Within r²SCAN-L, L12 FePt3 is found to have a spin magnetic moment of Fe of 3.44 μB and a spin magnetic moment of Pt of 0.16 μB. When it is measured, the ordered moment is 3.3 μB (for Fe, neutron diffraction).
Zr2Te3 [#12] was studied in r²SCAN+rVV10, where its Drude plasma energy ħΩ_p equals 1.50 eV, its root mean square (RMS) electron velocity on the Fermi surface equals 2.28 ×10⁵ m/s, its product of resistivity and mean free path equals 54.3 ×10⁻¹⁶ Ω m², its plasma frequency along the direction where it is lowest equals 1.12 eV, its maximum Drude plasma frequency equals 1.72 eV and its product of resistivity and electron mean free path along the most favourable axis equals 42.4 ×10⁻¹⁶ Ω m².
Within r2SCAN, Mo2Pd6Ag [P-6m2] is found to have a real part of the relative permittivity at 633 nm of -6.1 and an imaginary relative permittivity (2nk) at 633 nm of 25.
Within r²SCAN-L, a neutral Ni-on-W antisite in WCoNi2 [I-4m2] (32-atom cell) is found to have a DOS near EF (about ±0.4 eV) of 1.002 states/eV per atom.
Within r2SCAN, Ca2InVO6 [P21/c] is found to have a lattice vibrational free energy at 50 K of 61 meV per atom, a lattice vibrational free energy at 100 K of 60 meV per atom, a lattice vibrational free energy at 200 K of 51 meV per atom, a lattice vibrational free energy at 298 K of 34 meV per atom, a lattice vibrational free energy at 600 K of -55 meV per atom and a lattice vibrational free energy at 1000 K of -229 meV per atom.
Sc3C2 [#166] was studied in r²SCAN+rVV10, from the optical spectrum, where its ħω_p (Drude) equals 2.04 eV.
Sc2Ir6C [Fm-3m] was studied in r2SCAN, where its density ρ equals 16.39 g/cm^3, its E_hull (compound itself excluded from the hull) equals -72 meV per atom, its cohesive energy (E_coh) equals 7.15 eV atom⁻¹ and its density of states at the Fermi level equals 0.32 per eV per atom.
Within r2SCAN, Na5Ti2F13 [#12] is found to have a formation enthalpy of -3.4 eV atom⁻¹.
the ZrIn(100) surface [#123] was studied in r2SCAN, where its surface formation energy equals 1.5 J m⁻².
the TiO(20-1) [C2/m]/InGaO3(10-10) [P63/mmc] interface was studied in r²SCAN+rVV10 (remark: this method failed a lab check: work of separation), where its interfacial work of separation equals 2.04 J m⁻².
Within r²SCAN+rVV10, LiAu2Br5 [#1] is found to have a mh* (DOS) of 3.8 mₑ, an effective density of states in the valence band at 300 K of 1.9e+20 cm⁻³ and an energy separation ΔE to the next valence band of 0.38 eV.
Within PET-OMAD-S (machine-learned potential), a neutral vacancy on the La sublattice (VLa) in La2AgCu4Ge3 [#115] (30-atom cell, chemical potentials of the pure elements) is found to have an E_form of 4.1 eV.
Within r2SCAN, the TaNi3/ZnO(000-1) interface is found to have an interface energy E_int of 0.31 J m⁻².
Within r²SCAN+U, Co6OF11 [Amm2] is found to have a shear modulus of elasticity of 32.9 GPa, a modulus of elasticity of 90.5 GPa, a Poisson coefficient of 0.38, a density ρ of 4.66 g/cm^3, a hydrostatic bulk modulus of 119 GPa and an A^U of 7.0.
Within HSE06 + spin-orbit coupling, positive charge carriers (holes) in CuPO3 [#148] (remark: The holes are so heavy that they may hop rather than move in bands, which the calculation assumes) is found to have a (S²σ/τ)_max at T = 300 K of 6.6 ×10¹⁰ W/(m K² s), a (S²σ/τ)_max at T = 600 K of 7.4 ×10¹⁰ W/(m K² s) and a (S²σ/τ)_max at T = 900 K of 8.9 ×10¹⁰ W/(m K² s).
Within r²SCAN with HSE06 band edges, Si on N's site in K3P6N11 [P4132] (site 12d at 0.12 0.2 0.45, in equilibrium with the phases into which the crystal would decompose) is found to have a formation energy at the VBM for charge state +3 of 3.51 eV, a formation energy at the VBM for charge state +2 of 3.47 eV, a formation energy at the VBM for charge state +1 of 3.74 eV, a formation energy at the VBM for charge state 0 of 4.82 eV and a formation energy at the VBM for charge state -1 of 7.62 eV.
Within r²SCAN + spin-orbit coupling, SrZrSi3O9 [#188] is found to have a spin splitting ΔEVB of 4 meV and a conduction-electron spin splitting of 0.00 meV.
Within r2SCAN, BaCu2Al [#194] (remark: metallic, and in good metals electrons carry most of the heat) is found to have a κel at 300 K from the Wiedemann–Franz relation of 35 W/m·K, a K/G of 2.42, a longitudinal sound velocity vL of 3.98 km/s, a transverse sound velocity of 2.06 km/s, an average elastic wave velocity vm of 2.30 km/s, a Debye temperature of 241 K and a glass limit of κ_lat of 0.56 W/m·K.
the Cu2AlBS4(103) surface [#82] was studied in r2SCAN, where its surface formation energy equals 0.7 J m⁻².
tetragonal La2CoO4 [I4/mmm] was studied in r²SCAN+U, where its Vzz at the La nucleus equals -17.0 ×10²¹ V/m², its La-site field-gradient asymmetry parameter equals 0.00, its magnitude of the La quadrupole coupling constant equals 84.7 MHz, its highest-frequency La NQR line equals 18.2 MHz, its Vzz at the Co nucleus equals -11.3 ×10²¹ V/m² and its Co-site field-gradient asymmetry parameter equals 0.00.
the VRuAs(111) surface [#216] (As termination above Ru, from the bulk band edges) was studied in HSE06, where its VBM depth below vacuum equals 5.4 eV.
Within r2SCAN, the AuSi2P3(13-3) surface [#9] is found to have a surface formation energy of 0.7 J m⁻².
Ca4CuZn [P4/mmm] was studied in r2SCAN, where its unscreened free-electron (Drude) plasma energy equals 4.34 eV, its lowest bare plasma energy over all polarisations equals 4.24 eV, its energy of the lowest plasmon mode equals 9.80 eV, its LSPR quality factor −ε′/ε″ (λ = 633 nm) equals 1.6, its fraction of incident sunlight absorbed by an opaque specimen equals 30 % and its visible transmittance T_vis at a film thickness of 10 nm equals 57 %.
Rb2Ac2HfSe6 [#12] was studied in r²SCAN+rVV10, where its average QTAIM charge of Rb equals 0.81 e, its average QTAIM charge of Ac equals 1.99 e, its average QTAIM charge of Hf equals 2.15 e and its average QTAIM charge of Se equals -1.29 e.
Within r2SCAN, CuS2 [#166] is found to have a computed band gap of 0.0 eV. As measured, CuS2 (Pa-3) has a band gap of 0 eV (a metal, no gap).
Holes in SrV2O6 [C2/c] was studied in r²SCAN + spin-orbit coupling (remark: The holes are so heavy that they may hop rather than move in bands, which the calculation assumes), where its S at carrier concentration 1e+18 cm⁻³ and T = 600 K equals 866 μV/K, its S at carrier concentration 1e+19 cm⁻³ and T = 600 K equals 668 μV/K, its S at carrier concentration 1e+20 cm⁻³ and T = 600 K equals 470 μV/K and its S at carrier concentration 1e+21 cm⁻³ and T = 600 K equals 272 μV/K.
monolayer PbI2/Tl(0001) was studied in r²SCAN+rVV10, where its unrelaxed separation energy per unit area equals 0.269 J m⁻², its vertical separation dz at the interface equals 3.43 angstrom, its WF of the contact equals 3.58 eV and its sheet-induced vacuum level shift equals 0.113 eV.
Within HSE06, NaFe2Mo3O12 [#2] is found to have a computed lowest direct bandgap of 1.15 eV.
Hf2Pt3Cu3 [#47] (pressurized to 4.5 GPa) was studied in PBEsol, where its DOS near EF (about ±0.2 eV) equals 0.701 states/eV per atom.
Within r²SCAN+rVV10, the NiAl(110) [Pm-3m]/Cs2SnCl6(110) [Fm-3m] interface (remark: this method failed a lab check: work of separation) is found to have an interfacial work of separation of 0.57 J m⁻².
Within rVV10, Ni5GaSe2 [#139] is found to have a volume of 15 Å3/atom.
Within r2SCAN, MgAgAu4 [#12] is found to have a 4d orbital population per Ag atom (occupied states) of 9.9, a mean energy of the filled silver 4d states measured from the Fermi level of -4.86 eV, a 5d orbital population per Au atom (occupied states) of 9.8 and a mean energy of the filled gold 5d states measured from the Fermi level of -4.55 eV.